The electron affinity is 200 kJ/mol for sulfur (S), 104 kJ/mol for osmium (Os) and 30 kJ/mol for uranium (U).